Cr3C2 (chrome carbide) (space group Cmcm) by DFT (r2SCAN) → V/N 9.2 Å^3/atom; vs measured: Cr3C2 (Pnma): volume 8.98 Å³/atom (diffraction)
Cu5 In1 Si1 (space group P4/mmm) by DFT (r2SCAN) → unscreened Drude ħω_p 7.81 eV, smallest principal Drude plasma energy ħω_p 7.16 eV, energy of the lowest-lying plasmon 14.33 eV, localised surface plasmon Q factor (−ε1/ε2) for 633 nm light 1.2, solar-weighted absorptance of an optically thick sample 26 %, luminous transmittance T_lum for a 10 nm thin film 42 %